| Compound | Space group | Case | Functional | Remark | Result | experimental value |
|---|---|---|---|---|---|---|
| rhombohedral PAt$_{3}$ | R-3, rhombohedral | (0001) in-plane biaxial strain of +1.5% | LDA | - | calculated smallest direct gap 1.398 eV | - |
| AgPH2S | P41 | - | r2SCANh | - | calculated minimum direct band gap 2.70 eV; mass per unit volume 3.16 g/cm3; energy above the convex hull of competing phases 29 meV per atom | - |
| rhombohedral SrZn(SeO$_{4}$)$_{2}$ | R-3, rhombohedral | conduction-band electrons | HSE06 with spin–orbit coupling | - | thermoelectric power at 900 K and a carrier density of 1e+18 cm⁻³ -535 μV K⁻¹; thermoelectric power at 900 K and a carrier density of 1e+19 cm⁻³ -339 μV K⁻¹; thermoelectric power at 900 K and a carrier density of 1e+20 cm⁻³ -157 μV K⁻¹ | - |
| monoclinic Na$_{2}$BaSi$_{2}$O$_{6}$ | P2$_{1}$, monoclinic | - | r2SCAN | - | most intense Raman peak 627 1/cm; integrated intensity of the strongest Raman line as a percentage of the total 16; scattering efficiency per unit path length and solid angle of the strongest Raman peak 16 ×10⁻⁹ per cm per sr; total Raman scattering efficiency 100 ×10⁻⁹ per cm per sr; average electronic contribution to the dielectric constant 2.61 | - |
| Y9Ga5S21 | R3 | - | r2SCAN | - | mean Y Bader volume 14.6 Å³; mean Ga Bader volume 11.1 Å³; mean S Bader volume 26.5 Å³ | - |
| tetragonal Cs$_{2}$AgHgF$_{6}$ | I4/mmm, tetragonal | - | r2SCAN | - | formation energy per atom -2.14 eV per atom | - |
| orthorhombic InSbSe$_{3}$ | Cmc2$_{1}$, orthorhombic | p-type carriers | r2SCAN with spin–orbit coupling | The undoped crystal's own electrons and holes change the coefficient by 10 μV/K or more up to 10¹⁸ per cm³ at 600 K and up to 10¹⁹ at 900 K, and the second set's often at heavier doping and lower temperature too. Those values, of which some even have their sign reversed, hang on the gap, and on giving electrons and holes the same relaxation time. r2SCAN usually makes a gap too narrow. HSE06 gives these bands a gap of 0.58 eV | thermoelectric power at 900 K and a carrier density of 1e+18 cm⁻³ -4 μV K⁻¹; thermoelectric power at 900 K and a carrier density of 1e+19 cm⁻³ 244 μV K⁻¹; thermoelectric power at 900 K and a carrier density of 1e+20 cm⁻³ 266 μV K⁻¹; thermoelectric power at 900 K and a carrier density of 1e+21 cm⁻³ 102 μV K⁻¹ | - |
| monoclinic Li$_{2}$Hg$_{2}$TeSe | C2/m, monoclinic | - | r2SCAN+SOC | - | formation energy per atom -0.69 eV per atom | - |
| tetragonal Ba$_{6}$MgAl | I4/mmm, tetragonal | - | r2SCAN | - | magnetic moment 0.00 Bohr magnetons per atom | - |
| Co2Ni2Pt | C2/m | - | r2SCAN | - | cobalt site moment 2.07 μB; nickel site moment 0.83 μB; platinum site moment 0.37 μB | - |
| monoclinic K$_{5}$Y$_{2}$Si$_{4}$O$_{13}$F | P2$_{1}$/m, monoclinic | O$_{F}$ center | r2SCAN with HSE06 band edges | further charges may be stable | ZPL of the conduction-band-to-defect transition (initial charge state 0) 4.52 eV; lattice relaxation energy for electron capture by the 0 charge state 1.41 eV; mean phonon energy E$_{ph}$ for capture of an electron by the 0 charge state 49 meV; lower-bound estimate of the Huang–Rhys parameter S for electron trapping in charge state 0 28.9; classical nonradiative multiphonon (NMP) barrier for electron capture in charge state 0 1.73 eV; E$_{em}$ (radiative e⁻ capture, initial charge 0) 3.12 eV | - |
| orthorhombic La$_{2}$WO$_{6}$ | Pbca, orthorhombic | - | r2SCAN with spin–orbit coupling | - | hole-band spin splitting 0.00 meV; valence-band spin-splitting coefficient α 0.00 eV Å; conduction band spin-splitting energy 0.00 meV; k-linear conduction-band spin-splitting coefficient 0.00 eV Å | - |
| rhombohedral ZrTiPt$_{2}$Si$_{2}$ | R3m, rhombohedral | - | OFR2 | - | atomic volume 17.7 Å³ per atom | - |
| trigonal Hf$_{3}$C$_{2}$N | P-3m1, trigonal | - | PBEsol | doubtful: two programs disagree under PBEsol | formation energy per atom -1.35 eV per atom | - |
| cubic Pt$_{2}$Se | Pm-3n, cubic | - | r2SCAN+rVV10 | - | mass per unit volume 13.03 g/cm3; energy above the convex hull of competing phases 338 meV per atom; energy of cohesion 4.92 eV per atom; DOS(E$_{F}$) 0.56 per eV per atom | - |
| monoclinic Ti$_{6}$CN$_{5}$ | C2/m, monoclinic | - | r2SCAN | - | bulk modulus B 288 GPa | - |
| SrMgZn17 | R3m | - | r2SCAN | - | electric field gradient V$_{zz}$ at Sr 0.79 ×10²¹ V/m²; (V$_{xx}$ − V$_{yy}$)/V$_{zz}$ at the Sr site 0.00; magnitude of e²qQ/h at the Sr site 5.83 MHz; frequency of the uppermost Sr NQR line 0.971 MHz; electric field gradient V$_{zz}$ at Mg 0.18 ×10²¹ V/m²; (V$_{xx}$ − V$_{yy}$)/V$_{zz}$ at the Mg site 0.00 | - |
| monoclinic Sn$_{4}$SiS$_{6}$ | Cc, monoclinic | - | r2SCAN+rVV10 | - | atomic volume 27.4 Å³ per atom | - |
| Cu2AlGaO4 | P-3m1 | 1 + 1 superlattice | PBEsol | - | formation energy per atom -1.74 eV per atom | - |
| orthorhombic Ca$_{2}$NbO$_{3}$N | Cmc2$_{1}$, orthorhombic | conduction-band electrons | r2SCAN with spin–orbit coupling | - | thermoelectric power at room temperature and a carrier density of 1e+18 cm⁻³ -531 μV K⁻¹; thermoelectric power at room temperature and a carrier density of 1e+19 cm⁻³ -337 μV K⁻¹; thermoelectric power at room temperature and a carrier density of 1e+20 cm⁻³ -172 μV K⁻¹; thermoelectric power at room temperature and a carrier density of 1e+21 cm⁻³ -68 μV K⁻¹ | - |
| BaCu(PO4)F | P212121 | - | r2SCAN | - | root-mean-square displacement of phosphorus atoms along a at 298 K 0.080 Å; rms displacement of P along the b axis at 298 K 0.072 Å; square root of the c-axis mean-square displacement (MSD) of P at 298 K 0.069 Å; root-mean-square displacement of oxygen atoms along a at 298 K 0.109 Å; rms displacement of O along the b axis at 298 K 0.102 Å; square root of the c-axis mean-square displacement (MSD) of O at 298 K 0.093 Å | - |
| monoclinic Y$_{5}$BiSe$_{5}$ | C2/m, monoclinic | - | r2SCAN+rVV10 | - | ε′(633 nm) 4.8; ε″(633 nm) 1.0 | - |
| monoclinic K$_{2}$LaPuSe$_{4}$ | P2/m, monoclinic | - | r2SCAN+rVV10 | - | K 3p orbital occupancy per atom 6.0; centre of gravity of the occupied K 3p states with respect to the top of the valence band -13.90 eV; La 5d orbital occupancy per atom 1.7; La 4f orbital occupancy per atom 0.2; centre of gravity of the occupied La 4f states with respect to the top of the valence band -1.72 eV; Pu 6d orbital occupancy per atom 2.0 | - |
| CsRuTeO6 | Imma | - | r2SCAN | - | E_above_hull 0.0 meV per atom; energy of cohesion 4.24 eV per atom; mass per unit volume 5.77 g/cm3; DFT+SOC formation energy -1.311 eV per atom | - |
| Ni4CuGa3 | P4/mmm | - | PBEsol+DMFT at 600 K with a fixed double counting | - | DMFT magnetic-ion character of the band-edge states (lesser of the two edge values, 0 if there is no gap or a broad band defines it) 0.00 % | - |
| trigonal PdPtTeO$_{6}$ | P-31c, trigonal | T/K = 300 | r2SCAN | - | cubic-to-harmonic force ratio in percent at classical thermal displacements 13; four-phonon scattering as a percentage of all scattering of heat-carrying phonons 3; coherences' conductivity κ$_{C}$ as a percentage of total lattice thermal conductivity 1 | - |
| Sc4Pt9Al24 | P-1 | - | r2SCAN | - | Sc 3d orbital occupancy per atom 2.0; occupied Sc 3d band centre relative to E$_{F}$ -1.93 eV; Pt 5d orbital occupancy per atom 9.0; occupied Pt 5d band centre relative to E$_{F}$ -4.69 eV; Al 3p orbital occupancy per atom 2.2; occupied Al 3p band centre relative to E$_{F}$ -3.92 eV | - |
| D022 TaPd3 | I4/mmm | -1.5% biaxial strain in the (001) plane | HSE06 | - | atomic volume 14.9 Å³ per atom | unstrained TaPd3 (I4/mmm): volume = 15.01 Å³/atom (diffraction) |
| tetragonal CaSmCuO$_{3}$Cl | P4/nmm, tetragonal | - | HSE06 | - | electronic contribution to the dielectric constant 4.15; RI 2.04; linear birefringence 0.188; sub-gap reflectivity R 0.117; α$_{e}$ 12.5 Å³ per formula unit | - |
| orthorhombic Ga$_{2}$AlN$_{3}$ | Imm2, orthorhombic | - | r2SCAN | signs depend on the cell's orientation | SHG tensor component d$_{32}$ -3.20 pm/V; SHG tensor component d$_{31}$ 3.11 pm/V; SHG tensor component d$_{33}$ -0.06 pm/V | - |
| orthorhombic MgTi$_{4}$N$_{5}$ | Immm, orthorhombic | - | r2SCAN | - | magnetic moment 0.00 Bohr magnetons per atom | - |
| cubic LiGaCr$_{4}$Se$_{8}$ | F-43m, cubic | - | r2SCAN | - | n-type DOS effective mass 0.12 m_0; conduction-band effective DOS at room temperature 1.1e+18 cm⁻³; energy difference from the first conduction band to the next with the same spin 1.31 eV; energy of the opposite-spin conduction band minimum above the CBM 0.55 eV; effective mass of holes 4.1 m_0; valence-band density-of-states effective mass 7.0 m_0 | - |